Simulation summary

We ran an independent-particle absorption spectrum (r2SCAN+rVV10, shifted to HSE06's gap) on ScAlCO in R-3m and found that its theoretical maximum solar cell efficiency for a film 100 nm thick is 1.9 %, its birefringence at 589 nm is 0.167, its refractive index at 589 nm is 2.88 and its calculated absorption onset relative to the band gap is 1.73 eV.
When ScYN2 in R3m is calculated with PBE, the lowest zone-center optical phonon frequency (negative if imaginary) is 114.9 cm^-1.
When Ti Σ7(21-30) grain boundary with Cu is calculated with PBE, the GB energy is 0.415 J/m^2, the E_seg is -0.489 eV per solute, the energy of segregation of the least tightly bound solute is -0.489 eV and the excess volume per GB area ΔV/A is 0.373 Å.
We ran r2SCAN+D4 on Ge5Sb2Te5 in Cm and found that its volumetric mass density is 6.06 g/cm^3 and its signed distance to the hull of all other phases (positive above) is 47 meV per atom.
We ran r2SCAN+U on CsCrO2 in I-42d and found that its volumetric mass density is 4.96 g/cm^3, its signed distance to the hull of all other phases (positive above) is 165 meV per atom and its DOS at the Fermi level is 0.13 per eV per atom.
We ran r²SCAN on LiCu2Al in Fm-3m (using the LiAg2Al cell parameters) and found that its electronic DOS in a window of about ±0.2 eV centered on the Fermi energy is 0.303 states/eV per atom and its average vF is 10.92 10⁵ m/s.
We ran PBEsol on NbRu2Al in Fm-3m (pressurized to 9 GPa) and found that its VRH Poisson's ratio is 0.294, its polycrystalline longitudinal sound velocity is 7.013 km/s, its aggregate shear-wave velocity VS is 3.788 km/s and its θD from the mean sound velocity is 523.8 K.
When CsCl-type thallium(I) chloride is calculated with optB86b-vdW, the V/N is 27.7 Å³ per atom. As measured, it has a volume of 29.68 Å³/atom (diffraction).
When Al3PSb2 in I-4m2 (shear strain of +3.38% between the [001] and [100] directions) is calculated with revPBE, the calculated direct band gap is 0.838 eV.
When silicon telluride in P-31m is calculated with r2SCAN+rVV10, the formation energy is -0.07 eV/atom. Measurements on Si2Te3 (P-31c) find a formation enthalpy of -18.3 kcal/mol (mass spectrometry of vapour).
When Cs6SnI2 in Fm-3m is calculated with PBE, the volumetric mass density is 2.93 g/cm^3, the signed distance to the hull of all other phases (positive above) is 231 meV per atom, the cohesion energy is 1.66 eV/atom and the DOS at the Fermi level is 0.31 per eV per atom.
When PH3BrCl3 in P1 (non-spin-polarized) is calculated with r2SCAN+D4, the volumetric mass density is 2.32 g/cm^3.
When lithium fluoride in R3m is calculated with r2SCAN, of the electrons alone, at long wavelengths, the RI is 1.353 and the birefringence is 0.004. In experiments on LiF (Fm-3m), the refractive index is 1.394.
When CaMg4Pb2Ge in R-3m is calculated with r²SCAN, the net magnetic moment μ is 0.00 μB per atom.
When tetragonal diplatinum silicide ((001) biaxial strain, ε = -1.5%) is calculated with PET-MAD-S 1.6 (machine-learned potential) (remark: without LO-TO splitting), the highest Γ-point phonon frequency is 326 cm^-1.
We ran r²SCAN on Nb4AlGeC2 in P-6m2 and found that its volumetric mass density is 7.11 g/cm^3, its signed distance to the hull of all other phases (positive above) is 42 meV per atom, its cohesion energy is 6.64 eV/atom and its DOS at the Fermi level is 0.31 per eV per atom.
When barium monoferrite in P21 is calculated with r2SCAN linear response, Monte Carlo, the linear-response Néel temperature TN is 983 K. Experiment gives BaFe2O4 (Cmc21) a Néel temperature of 900 K.
When BP in P-6m2 is calculated with PET-OMat-S (machine-learned potential), the energy relative to zinc blende is 1319 meV per atom.
When Na3LaSb2 in I-42d is calculated with r2SCAN+rVV10, the formation energy is -0.79 eV/atom.
When Cs2SiCl4 in Cm is calculated with r²SCAN, the formation energy is -1.66 eV/atom.
When SrIn4P in Cmcm is calculated with r²SCAN, the flat-surface absorptance averaged over the solar spectrum is 27 %, the plasmonic FOM (−Re ε/Im ε) at 532 nm is 0.62, the spectral reflectance at 532 nm is 73 %, the daylight transmittance at a film thickness of 10 nm is 18 %, the reflectance difference between polarizations at 532 nm is 7 points and the median-to-maximum ratio of the plasma frequencies along the three principal axes is 0.91.
When Zn3SO2 in Cmc21 is calculated with r²SCAN, the formation energy is -1.39 eV/atom.
When UPt2Si2 in P4/nmm is calculated with r²SCAN, the V/N is 17.5 Å³ per atom. In experiments on it, the volume is 17.07 Å³/atom (diffraction).
When LiTaOF4 in C2/c is calculated with r2SCAN+rVV10, the net magnetic moment μ is 0.00 μB per atom.
We ran PBE on InAl2N3 in P3m1 and found that its formation energy is -0.78 eV/atom.
When wurtzite AlP in P63mc (on the lattice of GaP) is calculated with HSE06, the calculated energy band gap is 2.71 eV. When unstrained AlP (sphalerite, F-43m) is measured, the band gap is 2.5 eV (298 K).
We ran PBEsol on Zr7Sn in P4/mmm and found that its electron-phonon resistivity at 300 K along the direction of highest conductivity is 81.11 μΩ cm, its electrical resistivity anisotropy ratio (max/min) is 1.57, its resistivity due to phonon scattering at 77 K, calculated with Ziman's formula is 18.32 μΩ cm, its temperature coefficient of resistivity (TCR) due to electron-phonon scattering at 300 K is 0.35 % per K, its electron mean free time in the Drude model at 300 K is 5.1 fs and its DFT-PBEsol intraband plasma frequency is 3.22 eV.
When CaSn(BO3)2 in R-3 is calculated with r2SCAN, of the electrons alone, at long wavelengths, the RI is 1.758 and the birefringence is 0.120. Measurements on it find a refractive index of 1.66 (nordenskiöldine, dolomite type, at 589 nm, along c, natural mineral) and a size of the birefringence of 0.118 (nordenskioldine).
We ran HSE06 on TlNbOF4 in P21/c and found that its calculated smallest direct gap is 5.05 eV and its calculated fundamental gap including spin–orbit effects is 4.94 eV.
When NaLiBa2H6 in P4/mmm is calculated with r²SCAN, the formation energy is -0.54 eV/atom.
We ran GW (G₀W₀@LDA) on NaFeN in P63mc (ε_biax = +1% in the (10-10) plane, all other strains zero) and found that its calculated direct band gap is 0.703 eV.
When YbCoIn5 in P4/mmm is calculated with r²SCAN, the V/N is 21.9 Å³ per atom. When it is measured, the volume is 22.07 Å³/atom (diffraction).